First-principles data

## AsBiIn2 (space group I-42d)
SevenNet-0 (machine-learned potential) results
formation energy per atom: -0.1 eV per atom

## Cd3STe2 (space group P3m1), Ti at the Cd position (Ti_{Cd})
the study of a defect (r2SCAN+rVV10, against HSE06's band edges) results
E_f(defect) at EF = (EV + EC)/2 for the most favorable chemical potentials: 1.36 eV

## Co2InY2 (space group Immm)
r2SCAN + SOC results
magnetocrystalline anisotropy (MCA): 0.10 meV per magnetic atom
magnetic hardness parameter κ: 2.80
theoretical maximum energy product: 10 kJ/m³
total spin magnetisation (μ₀M_spin): 0.22 T

## stannite-type copper zinc silicon sulfide, N at the S position (N_{S}), at the chemical potential limit most favorable to the defect
r2SCAN with HSE06 band edges results
E_form at the VBM (q = 0): 2.27 eV
E_form at the VBM (q = -1): 3.18 eV

## MgPb2As2 (space group Cmc21)
r2SCAN+rVV10 results
Pb 6s PDOS per atom integrated over occupied states: 1.8
lead 6s band centre (filled states only, valence band top at zero): -8.15 eV
Pb 6p PDOS per atom integrated over occupied states: 2.0
As 4s PDOS per atom integrated over occupied states: 1.7
arsenic 4s band centre (filled states only, valence band top at zero): -10.54 eV
As 4p PDOS per atom integrated over occupied states: 4.1

## CoNi2PtW2 (space group P4mm)
PET-OMat-S (machine-learned potential) results
incompressibility: 234 GPa

## SrSn5 (space group Immm)
DFT (r2SCAN) results
stiffness coefficient c44: 16.7 GPa
stiffness coefficient c55: 29.9 GPa
stiffness coefficient c66: 18.1 GPa

## cubic KCl(110)/orthorhombic ZrGeTe4(010) stack
r2SCAN+rVV10 with HSE06 band edges results
valence band discontinuity ΔEv (positive if higher in KCl): -2.87 eV
conduction band discontinuity ΔEc (positive if higher in KCl): 3.09 eV

## KLiV2O6 (space group C2/c)
hybrid DFT (HSE06) results
calculated direct band gap: 4.63 eV
calculated band gap in the presence of spin-orbit coupling: 4.57 eV

## cubic LaZn(110) on top of rhombohedral GeTe(11-20)
r2SCAN+rVV10 results
remark: this method failed a lab check: work of separation
W_sep: 2.81 J/m^2

## Ba2HfO6Ti (space group P4mm)
DFT (r2SCAN) results
remark: without LO-TO splitting
top zone-centre optical mode: 761 cm^-1

## FeHf6Sb2 (space group P-62m)
DFT (r2SCAN) results
net magnetic moment μ: 0.0 μB/atom

## AsFeGe2Ni2 (space group Pnma), double counting: fixed, bands: r2scan, kelvin: 600
r2SCAN+DMFT at 600 K with a fixed double counting results
share of the density of states projected onto magnetic ions at the poorer gap edge in dynamical mean-field theory (0 if there is no gap or a wide band sets it): 0.00 %

## Ag2Au2Ca (space group I4/mmm)
DFT (r2SCAN) results
Vzz(Ca): 2.41 ×10²¹ V/m²
EFG asymmetry (Ca): 0.00
Ca NQCC (absolute value): 2.37 MHz
highest ν_NQR(Ca): 0.509 MHz
Vzz(Ag): 2.36 ×10²¹ V/m²
EFG asymmetry (Ag): 0.00

## Ba2Bi2OSe4 (space group P212121)
r2SCAN+rVV10 results
formation energy per atom: -1.5 eV per atom

## non-crystalline Ni0.56Ta0.28P0.16
DFT (r2SCAN) results
remark: a learned potential made the glass
volumetric mass density: 11.5 g/cm^3

## ScPdCuAu (space group I-4m2)
DFT (r2SCAN) results
mean atomic volume: 16 Å³ per atom

## Cs2Te3Ti (space group Cmcm)
r2SCAN+rVV10 shifted to the HSE06 gap results
calculated offset of the absorption onset above the band gap: 0.00 eV
direct optical absorption onset E_onset at 10 μm⁻¹: 1.21 eV
α at 589 nm (direct transitions only): 11 per μm
photovoltaic efficiency limit of a 0.5 μm film from direct optical transitions: 33.0 %

## LaPa7O19 (space group R3m)
DFT (r2SCAN) results
net magnetic moment μ: 0.0 μB/atom

## Y2Ni (space group C2/m)
DFT (r2SCAN) results
stiffness coefficient c11: 69.9 GPa
stiffness coefficient c12: 41.8 GPa
stiffness coefficient c13: 24.7 GPa
stiffness coefficient c22: 93.8 GPa
stiffness coefficient c23: 49.5 GPa
stiffness coefficient c33: 90.3 GPa

## Ba5O21Si8 (space group C2/c)
DFT (r2SCAN) results
mean atomic volume: 16 Å³ per atom
measured: volume = 15.52 Å³/atom (diffraction)

## Ba4N4U (space group C2/m), (203) slab
DFT (r2SCAN) results
surface energy σ: 0.4 J/m^2

## Ge2Mg3PdSc3 (space group P-62m)
DFT (r2SCAN) results
Sc 3d projected DOS at the Fermi level (states/eV per Sc atom): 0.44
Pd 4d projected DOS at the Fermi level (states/eV per Pd atom): 0.044
Ge 4s projected DOS at the Fermi level (states/eV per Ge atom): 0.003
Ge 4p projected DOS at the Fermi level (states/eV per Ge atom): 0.12

## CuC3N3H4Cl (space group P-1)
r2SCAN+rVV10 results
hydrostatic pressure coefficient of the energy gap: 88.3 meV/GPa
calculated band-gap deformation potential dE_g/d ln V: -1.34 eV
calculated dE_g^dir/d ln V: -0.64 eV
modulus of hydrostatic compression: 15.2 GPa